Simulation summary

Calculations on tetragonal Co4PtNi4 intermetallic in I4/mmm, no. 139 (uniaxial strain ε = +2.4% along [100]) with SevenNet-l3i5 (machine-learned potential) yield an energy relative to the unstrained cell of 5.060 meV/atom and a uniaxial stress, positive in tension of 5.656 GPa.
With rVV10, we obtain for h-BN in P6_3/mmc, no. 194 (under +2.4% shear between [11-20] and [0001]) (remark: doubtful: differences from other cells or methods may come from unequal k-meshes, smearings or other settings; without LO-TO splitting) a top optical phonon of 1325 cm-1. In the lab, unstrained BN (hexagonal, AA' stacking, P63/mmc) shows a highest zone-centre phonon of 1367 cm⁻¹ (infrared spectroscopy).
Calculations on orthorhombic BaLuCdPSe2 in Cmcm, no. 63 with r²SCAN+rVV10 yield a volume of 26.1 Å³/atom.
With DFT (r2SCAN), we obtain for hexagonal ScPdZn intermetallic in P-62m, no. 189 a resistivity times mean free path along worst axis of 15.4 ×10⁻¹⁶ Ω m².
With DFT (r2SCAN), we obtain for tetragonal rubidium barium osmium oxide Rb2BaOs2O7 in I4/mmm, no. 139 a Neel temperature of 457 K, a mean field temperature of 771 K, a Curie Weiss temperature of -628 K, a magnon bandwidth of 187 meV and a fastest magnon speed of 69 km/s.
With PBEsol+DMFT, we obtain for cubic cesium palladium hydride Cs2PdH6 in Fm-3m, no. 225 a calculated band gap of 3.39 eV.
With DFT (r2SCAN), we obtain for orthorhombic CuPtPS2 in Cmc2_1, no. 36 a mean phonon frequency (Cu) of 138 cm-1, a mean phonon frequency (Pt) of 148 cm-1, a mean phonon frequency (P) of 369 cm-1 and a mean phonon frequency (S) of 301 cm-1.
With DFT (r2SCAN), we obtain for the (010) facet of orthorhombic LaP3O9 in C222_1, no. 20 (outermost layer 2 O, subsurface 2 P) an outer atoms move out from slab middle (O) of 0.03 Å.
With hybrid DFT (HSE06), we obtain for BaAuP in P213 a calculated band gap of 1.08 eV.
Calculations on monoclinic Ca2CoSbO6 in P2_1/m, no. 11 with r²SCAN+U yield a mean Bader basin volume (Ca) of 11.3 Å³, a mean Bader basin volume (Co) of 7.8 Å³, a mean Bader basin volume (Sb) of 8.6 Å³ and a mean Bader basin volume (O) of 12.8 Å³.
Calculations on Ba3As2O8(01-12) covered by Nb(110) with r²SCAN+rVV10 yield a shortest distance across of 2.14 Å and an interface dipole of 2.45 eV.
Calculations on monoclinic ZnBeScAlO5 in Pc, no. 7 with DFT (r2SCAN) yield a density of 4.20 g/cm³, an energy above competing phases of 109 meV/atom and a cohesive energy of 5.94 eV/atom.
Calculations on Na2TlCrBr6 in R3 with r²SCAN+U+rVV10 yield a calculated least direct gap of 1.81 eV and a calculated band gap with spin-orbit coupling of 1.65 eV.
With DFT (r2SCAN), we obtain for orthorhombic V12Co3Ni intermetallic in Pmmm, no. 47 a plasma frequency of 2.75 eV, a rms Fermi velocity of 2.29 ×10⁵ m/s, a resistivity times mean free path of 16.4 ×10⁻¹⁶ Ω m², a lowest plasma frequency of 2.66 eV, a highest plasma frequency of 2.83 eV and a resistivity times mean free path along best axis of 15.2 ×10⁻¹⁶ Ω m².
Calculations on a tellurium-site vacancy in trigonal sodium magnesium telluride Na14Mg2Te9 in P-3, no. 147 (Wyckoff position 1a (0, 0, 0)) with r²SCAN+rVV10 with HSE06 band edges (remark: further charges may be stable) yield a unpaired electrons (charge +2) of 0.00, a unpaired electrons (charge +1) of 1 and a unpaired electrons (charge 0) of 0.00.
With DFT (LDA), we obtain for the (100) surface of Ba3Au4 in Immm (10.9 Å film) a density of states within about 0.2 eV of the Fermi level of 0.560 states/eV per atom.
Calculations on TbH3 in P-3c1 with r²SCAN + spin-orbit coupling (remark: The undoped crystal's own electrons and holes change the coefficient by 10 μV/K or more up to 10¹⁹ per cm³ at 300 K, up to 10¹⁹ at 600 K and up to 10²⁰ at 900 K, and the second set's often at heavier doping and lower temperature too. Those values hang on the gap, and on giving electrons and holes the same relaxation time. r2SCAN can close a real gap. In the DFT code and without spin-orbit coupling, HSE06 gives these bands a gap of 0.27 eV) yield a undoped conductivity over relaxation time (a, 300 K) of 0.65 ×10¹⁸ per Ω m s, a undoped conductivity over relaxation time (a, 600 K) of 1.9 ×10¹⁸ per Ω m s, a undoped conductivity over relaxation time (a, 900 K) of 3.4 ×10¹⁸ per Ω m s, a undoped conductivity over relaxation time (c, 300 K) of 0.68 ×10¹⁸ per Ω m s, a undoped conductivity over relaxation time (c, 600 K) of 1.9 ×10¹⁸ per Ω m s and a undoped conductivity over relaxation time (c, 900 K) of 3.5 ×10¹⁸ per Ω m s.
Calculations on monoclinic Sc8C2O in C2/m, no. 12 with DFT (r2SCAN) yield a field gradient Vzz (C) of 0.39 ×10²¹ V/m², a field gradient's asymmetry (C) of 0.28, a field gradient Vzz (O) of -1.62 ×10²¹ V/m², a field gradient's asymmetry (O) of 0.33, a quadrupole coupling size (O) of 1.00 MHz and a highest NQR line (O) of 0.295 MHz.
Calculations on Ba3ZrAl2O9 in P-3m1 with hybrid DFT (HSE06) yield a calculated band gap of 0.00 eV.
Calculations on tetragonal NiFe intermetallic in P4_2/mmc, no. 131 (optimization started from an orthorhombic Pmmm cell) with DFT (LDA) (remark: doubtful: it includes the strain energy of another functional's geometry) yield an energy of formation of 0.03 eV/atom.
Calculations on Mg2Sc3Ag in P4/mmm with DFT (r2SCAN) yield a resistivity from phonons at 300 K (in the basal plane) of 29.58 μΩ cm, a resistivity from phonons at 300 K (along c) of 33.60 μΩ cm, an electron-phonon coupling constant λ of 0.346 and an electrons' mean free path at 300 K of 4.539 nm.
With r²SCAN+rVV10 with HSE06 band edges, we obtain for a titanium substitutional on vanadium in orthorhombic vanadium oxide V2O5 in Pnma, no. 62 (Wyckoff position 4c at (0.07, 0.25, 0.11), chemical potentials set by the host's decomposition phases) a formation energy with Fermi level at valence band top (charge +2) of -1.39 eV, a formation energy with Fermi level at valence band top (charge 0) of 2.30 eV and a formation energy with Fermi level at valence band top (charge -1) of 3.64 eV.
Calculations on Ir(111) covered by trigonal GeO2(10-10) with r²SCAN+rVV10 (remark: this method missed its lab check) yield a static permittivity of the film's bulk crystal along the normal of 6.02 and an electronic permittivity of the film's bulk crystal along the normal of 2.99.
With DFT (r2SCAN), we obtain for orthorhombic Mg6Pd2Sn intermetallic in Immm, no. 71 an absorption of a small sphere in water (400 to 700 nm) of 16 μm²/μm³ and an absorption of a small sphere in water (700 to 1350 nm) of 3.1 μm²/μm³.